Simulation summary

We ran r2SCAN meta-GGA on YFeBC (space group P4/nmm) and found that its magnetisation is 0.50 T and its spin polarisation at Fermi level is -39 %.

We ran r2SCAN meta-GGA on monoclinic O14Sr3Te4U (space group C2/c, no. 15) and found that its bulk modulus is 33 GPa.

We ran r2SCAN meta-GGA on the (100) surface of tetragonal Sb16ScSi7Zn8 (space group I-4, no. 82) and found that its surface energy is 0.6 J/m².

When monoclinic Ba3O9U2Y (space group Cm, no. 8) is calculated with r²SCAN+U, the formation energy is -3.5 eV per atom.

We ran r²SCAN+rVV10 on I4/mmm TiAl3(001) on Fm-3m Ag(111), fit 3 and found that its work of separation is 2.60 J/m², its shortest distance across is 2.55 Å and its contact potential is -0.119 eV.

When monoclinic Ca2CuPt2 (space group C2/c, no. 15) is calculated with r2SCAN meta-GGA, the colour CIELAB (L*) is 73, the colour CIELAB (a*) is 2, the colour CIELAB (b*) is 0.00 and the colour CIELAB (C*) is 2.

We ran r2SCAN meta-GGA on LaRhBN (space group P4/nmm) and found that its bulk modulus is 174 GPa.

We ran r2SCAN meta-GGA on monoclinic HfK3S6Y2 (space group C2/m, no. 12) and found that its interband ε2 (3 eV) is 0.48 and its interband ε2 (5 eV) is 3.7.

We ran r2SCAN meta-GGA on rhombohedral Ni19Pr5 (space group R-3m, no. 166) and found that its shear modulus is 56.9 GPa, its Young's modulus is 150 GPa, its Poisson ratio is 0.32, its density is 8.74 g/cm³, its hydrostatic bulk modulus is 140 GPa and its universal anisotropy index is 0.13.

We ran r2SCAN meta-GGA on trigonal ordered Ge0.75Si0.25 (space group P3m1, no. 156) (biaxial ε_∥ = -1%, (0001) plane) and found that its strain normal to the (0001) plane is 0.257 %.

We ran r2SCAN meta-GGA on orthorhombic B6Cr2Nd (space group Immm, no. 71) (remark: 4f moments left out) and found that its log moment slope with log volume is 5.08 and its hydrostatic bulk modulus is 200 GPa.

We ran r²SCAN+rVV10 on orthorhombic FrGdMnSe3 (space group Cmcm, no. 63) and found that its volume is 31 Å³ per atom.

When cubic silicon tetrabromide (space group I-43m, no. 217) (pressure: 0.5 GPa) is calculated with r2SCAN meta-GGA, the hole mass (harmonic mean over directions) is 1.582 m_e.

When amorphous Ge-Te-Sb-Se (31 at.% Te, 14 at.% Sb and 8 at.% Se, balance Ge) is calculated with r²SCAN with HSE06's shift (remark: a learned potential made the glass), the refractive index at 1550 nm is 4.855.

We ran r²SCAN+rVV10 on tetragonal pentamolybdenum trisilicide (101) grown on tetragonal NbPd3 (112) and found that its work of separation is 4.21 J/m², its shortest distance across is 2.48 Å and its contact potential is -0.443 eV.

We ran r2SCAN meta-GGA on cubic Co4NbTi (space group F-43m, no. 216) and found that its elastic constant (C11) is 261 GPa, its elastic constant (C12) is 165 GPa and its elastic constant (C44) is 110 GPa.

We ran r2SCAN meta-GGA on rhombohedral Cr2O8SrZn (space group R-3, no. 148) (calculated at 300 K) and found that its frequency below which heat is carried in 100 nm grains (50%) is 60 cm-1 and its frequency below which heat is carried in 100 nm grains (90%) is 286 cm-1.

We ran r²SCAN with HSE06 band edges on O on S's site in Bi4Cu4S9 (space group Pnma) (site 4c at 0.03 0.25 0.88, in the growth that favours it most) and found that its formation energy with Fermi level in mid gap is 0.50 eV.

When n-type carriers in rhombohedral CsNdTe2 (space group R-3m, no. 166) is calculated with r²SCAN with spin–orbit coupling, the highest power factor over relaxation time (300 K) is 12 ×10¹⁰ W/(m K² s), the highest power factor over relaxation time (600 K) is 33 ×10¹⁰ W/(m K² s) and the highest power factor over relaxation time (900 K) is 58 ×10¹⁰ W/(m K² s).

We ran DFT (PBEsol) on monoclinic PtSTe (space group P21/m, no. 11) and found that its formation energy is -0.4 eV per atom.

We ran r2SCAN meta-GGA on rhombohedral Au2Pt7Sr3 (space group R-3m, no. 166) and found that its volume is 20 Å³ per atom.

We ran MS0 on tetragonal magnesium germanium phosphide (space group I-42d, no. 122) and found that its formation energy is -0.4 eV per atom.

When rhombohedral Al2MgO6Si (space group R-3, no. 148) is calculated with TASK, the calculated band gap is 8.4 eV.

When Ho_Ca in monoclinic AgCaS3Sc (space group P21/m, no. 11) is calculated with r²SCAN with HSE06 band edges (remark: 4f levels left out), the transition level above valence band (+1/0) is 1.54 eV and the transition level below conduction band (+1/0) is 0.02 eV.

We ran r²SCAN with spin–orbit coupling on EuMgH4 (space group Cmc21) and found that its orbital moments (spins along a, Eu) is -0.082 μB.

When monoclinic Bi2Br8Mn (space group C2/m, no. 12) is calculated with r²SCAN+U+rVV10, the energy above hull is 27 meV/atom, the density is 5.59 g/cm³ and the formation energy with spin-orbit coupling is -0.840 eV/atom.

When monoclinic Cl4F2Rb2Tc (space group C2/m, no. 12) is calculated with r²SCAN+rVV10, the electrons per atom (filled shells, Rb 4p) is 6.0, the band centre from the valence band top (filled shells, Rb 4p) is -9.21 eV, the electrons per atom (filled shells, Tc 4d) is 4.9, the band centre from the valence band top (filled shells, Tc 4d) is -3.01 eV, the electrons per atom (filled shells, Cl 3p) is 5.5 and the band centre from the valence band top (filled shells, Cl 3p) is -2.26 eV.

When AmTa3O9 (space group P21/m) is calculated with r2SCAN meta-GGA, the largest spin moment within a sphere is 5.50 μB.

When orthorhombic ordered Cu2Sn0.5Ge0.5 (space group Cmcm, no. 63) is calculated with r2SCAN meta-GGA, the interband ε2 (3 eV) is 10 and the interband ε2 (5 eV) is 7.6.

We ran r2SCAN meta-GGA on chernovite-(Y) (yttrium arsenate) and found that its gap slope with pressure is 40.9 meV/GPa, its calculated gap slope with log volume is -5.59 eV, its calculated least direct gap slope with log volume is -5.59 eV and its hydrostatic bulk modulus is 137 GPa. Experimentally, it has a bulk modulus of 142 GPa (zircon, powder, 300 K, high-pressure XRD).

We ran HSE06+D3(BJ) on neutral S_Sn in monoclinic PdS4Sn (space group C2/m, no. 12) (36 atoms per supercell) and found that its calculated widest gap near the Fermi level is 1.123 eV and its calculated gap between filled and empty levels is 1.123 eV.

We ran r²SCAN+rVV10 on amorphous boron yttrium silicon oxide (Y/(B+Y+Si) = 0.17, Si/(B+Y+Si) = 0.15) (remark: a learned potential made the glass) and found that its Cahill-Pohl minimum thermal conductivity at 300 K is 1.0 W/(m K), its Cahill-Pohl minimum thermal conductivity at high temperature is 1.2 W/(m K), its longitudinal speed of sound is 5.06 km/s and its transverse speed of sound is 2.88 km/s.